1. omega-phase Ti: DFT-PBEsol volume per atom 16 Å³/atom [experimental value: Ti (P63/mmc): volume = 17.66 Å³/atom (diffraction)]
2. cubic Li [Im-3m, cubic], +1.6% biaxial strain in the (001) plane, other dimensions held: rev-vdW-DF2 DOS near EF (about ±0.2 eV) 0.485 states/eV per atom, avg. Fermi velocity vF 8.384 10⁵ m/s, free-carrier plasma energy averaged over all directions 6.622 eV, Drude plasma frequency for light polarized in the basal plane 6.621 eV, unscreened plasma frequency along c 6.625 eV, orientationally averaged ρλ figure of merit 9.670 10⁻¹⁶ Ω m² [experimental value: unstrained Li (Im-3m): plasma energy = 6.4 eV (Drude fit to optical data), plasma energy = 6.4 eV (by fitting optical data)]
3. hexagonal NiSb [P63/mmc, hexagonal], on the lattice of NiAs: DFT-PBE DOS near EF (about ±0.2 eV) 0.326 states/eV per atom, avg. Fermi velocity vF 8.845 10⁵ m/s, maximum atom-resolved spin moment 0.000 μ_B
4. tetragonal Cs2LiYSb2 [P42/nmc, tetragonal]: DFT (r2SCAN) mass per unit volume 4.29 g/cm³, cohesive energy (E_coh) 2.94 eV per atom
5. AgIn3As2Te2 [Pmc21]: r2SCAN+rVV10 mass per unit volume 5.80 g/cm³, cohesive energy (E_coh) 3.10 eV per atom, density of states at the Fermi level 0.005 per eV per atom
6. trigonal Ba3Y2WO9 [P-3m1, trigonal]: DFT (r2SCAN) mass per unit volume 6.54 g/cm³, ΔE vs. competing phases -19 meV per atom, cohesive energy (E_coh) 6.46 eV per atom
7. Ca3SbCl3 [Pm-3m]: DFT-PBEsol lowest optical phonon frequency at Γ (imaginary shown as negative) 60.70 cm-1, average high-frequency dielectric constant 4.769, polarization-averaged long-wavelength refractive index 2.184, Δn (ne − no) 0.000
8. monoclinic Sc2ZrCl4 [C2/m, monoclinic]: DFT (r2SCAN) E_f -1.9 eV per atom